Formula, Symmetry, System, expt., Theory, Remark, Result
CaC2, Immm, -, -, r2SCAN, -, field gradient Vzz (Ca) -1.38 ×10²¹ V/m²; field gradient's asymmetry (Ca) 0.59; quadrupole coupling size (Ca) 1.36 MHz; highest NQR line (Ca) 0.281 MHz; field gradient Vzz (C) -6.72 ×10²¹ V/m²; field gradient's asymmetry (C) 0.02
ZnNaKTe2, C2/c, -, -, r2SCAN+rVV10, -, "electrons per atom (filled shells, Te 5p) 5.2; band centre from the valence band top (filled shells, Te 5p) -1.48 eV"
Pt impurity at the Sc site of the Sc3Si5(11-20)/Si(001) heterointerface, -, at a coverage of 1.12 × 10¹⁴ atoms cm⁻², -, r2SCAN, another sort of site lies lower; an idealized interface; this method failed its lab check, segregation energy (from the interior of Sc3Si5) -0.91 eV; shift of the electron barrier (doped less clean) 0.07 eV
Rb2VSe3, C2/m, -, -, r2SCAN+rVV10, -, energy above hull 12 meV/atom; cohesive energy 3.69 eV/atom; density 3.85 g/cm³
ReZnBa2O6, Fm-3m, -, -, r2SCAN, -, computed band gap 0.16 eV
CaO(100)/SrH2(100) heterojunction, -, -, -, r2SCAN+rVV10 with HSE06 band edges, -, valence offset (film less substrate) -0.325 eV; conduction offset (film less substrate) 0.776 eV
Zn3YN3, P63/mmc, "aluminum-on-zinc substitution (Al_Zn), crystallographic site 2c: x/a = 1/3, y/b = 2/3, z/c = 0.25", -, HSE06, -, transition level above valence band (+1/0) 1.84 eV; transition level below conduction band (+1/0) 0.00 eV
SnCrPdO6, P42nm, -, -, r2SCAN and PBEsol+U, -, elastic constant (C11) 274 GPa; elastic constant (C12) 212 GPa; elastic constant (C13) 165 GPa; elastic constant (C33) 461 GPa; elastic constant (C44) 89.5 GPa; elastic constant (C66) 213 GPa
YLiTe2, P-3m1, -, -, PBEsol, -, lowest optical phonon at the zone centre (negative if imaginary) 93.69 cm⁻¹; mean electronic relative permittivity 10.11; long-wavelength refractive index (mean over directions) 3.179
K2BC3F, Pmm2, -, -, HSE06, -, formation energy -0.82 eV/atom
alpha-AgF2, Pbca, -, "band gap = 2.2 eV (alpha-AgF2, ceramic, spectroscopic ellipsometry)", HSE06, -, computed least direct gap 2.67 eV
monoclinic MoO2(010) on top of BaMg2Sb2(0001), -, -, -, r2SCAN+rVV10, -, shortest distance across 1.97 Å; interface dipole 1.90 eV
NiPdCaP2, I-4m2, -, -, PBEsol, -, formation energy -0.89 eV/atom
VHfSe4, C2/m, -, -, r2SCAN+rVV10, -, nearest neighbours (V–Se) 2.54 Å; nearest neighbours (Hf–Se) 2.63 Å
Al2In2CaSrTe4Se4, P2, -, -, HSE06, -, computed band gap 1.76 eV
Th2C2S, C2/c, -, -, r2SCAN, -, states at Fermi level with spin-orbit coupling 0.34 per eV per atom
Cu2Bi3Sb3O14, C2/m, -, -, r2SCAN+U, -, volume 12.7 Å³/atom
SrLaMgTaO6, Pc, "(010) surface, ending in 2 O over SrMgTaO", -, r2SCAN, -, outer atoms move out from slab middle (O) -0.23 Å
AgCdF6, P-1, -, -, r2SCAN, -, magnetic moment 0.00 μB/atom
Al4Si, I4/m, -, -, r2SCAN, -, states at the Fermi level 0.40 per eV per atom
C4H6N4O4, P-1, -, -, r2SCAN+rVV10 shifted to the HSE06 gap, -, refractive index at long wavelengths 1.73; electronic permittivity 3.00; refractive index at 589 nm 1.78; birefringence at long wavelengths 0.501; birefringence at 589 nm 0.568; Abbe number 21
MgTi2O2(PO4)2, P21/c, Al on Mg's site, -, r2SCAN with HSE06 band edges, further charges may be stable, transition level above valence band (+1/0) 3.86 eV; transition level below conduction band (+1/0) 1.21 eV
Sc6AuO12, R-3, -, -, r2SCAN, -, net spin moment (with spin-orbit coupling) 0.98 μB per formula unit
AlNbO4(110)/PbSe(110) heterojunction, -, -, -, r2SCAN+rVV10 with HSE06 band edges, -, valence offset (film less substrate) -3.21 eV
F-43m CdTe(110) on Pnma Bi2S3(100), -, -, -, r2SCAN+rVV10 with HSE06 band edges, -, valence offset (film less substrate) 0.806 eV; conduction offset (film less substrate) 0.471 eV
PuMg2Li3O6, C2/m, -, -, r2SCAN+U, -, "sizes of spin moments (with spin-orbit coupling, Pu) 2.56 μB"
Eu2MoO4, Pbca, -, -, r2SCAN+U, -, density 7.65 g/cm³; energy above competing phases -4 meV/atom; states at Fermi level 1.13 per eV per atom
Zn2IrHf3, P-3m1, -, -, r2SCAN, -, interband ε2 (3 eV) 12; interband ε2 (5 eV) 12
Pd6Ca5Sr, Immm, -, -, r2SCAN, -, mean Bader basin volume (Sr) 18.3 Å³; mean Bader basin volume (Ca) 13.6 Å³; mean Bader basin volume (Pd) 29.9 Å³
Lu2S3, R-3m, -, -, PBEsol+D3, -, electron effective mass 0.53 m_e
WAl2Sr3O9, P-3m1, electrons as charge carriers, -, HSE06+SOC, -, Seebeck coefficient at 300 K (doping 1e+18 per cm³) -535 μV/K; Seebeck coefficient at 300 K (doping 1e+19 per cm³) -340 μV/K; Seebeck coefficient at 300 K (doping 1e+20 per cm³) -177 μV/K; Seebeck coefficient at 300 K (doping 1e+21 per cm³) -119 μV/K
4H-ZnS, -, under uniaxial strain of -2% in the [1-100] direction, -, r2SCAN, -, "energy relative to the unstrained cell 2.345 meV/atom; uniaxial stress, positive in tension -1.907 GPa"